Calculated properties

## Cl<sub>4</sub>PbSr [No. 141]
r²SCAN+rVV10 shifted to the HSE06 gap results
refractive index at long wavelengths: 1.91
electronic permittivity: 3.65
refractive index at 589 nm: 1.96
birefringence at long wavelengths: 0.003
birefringence at 589 nm: 0.004
Abbe number: 27

## C<sub>2</sub>La<sub>2</sub>N<sub>4</sub>O [No. 15]
MACE-MPA-0 (machine-learned potential) results
volume: 14.2 Å³ per atom
experimental value: volume 13.86 Å³/atom (diffraction)